Reported measurements

## GdHg3 (Ni3Sn type, P63/mmc, Z = 2)
Lab-measured results
volume of the conventional unit cell: 183.9 Å³

## Sn (β (tetragonal), I41/amd, 4 atoms per cell)
Lab-measured results
volume of the conventional unit cell: 108.2 Å³

## LiCoPO4 (olivine, Pnma, 28 atoms per cell, powder XRD)
Lab-measured results
volume of the conventional unit cell: 283.4 Å³

## YB4 (tetragonal, P4/mbm, 20 atoms per cell)
Lab-measured results
volume of the conventional unit cell: 203.2 Å³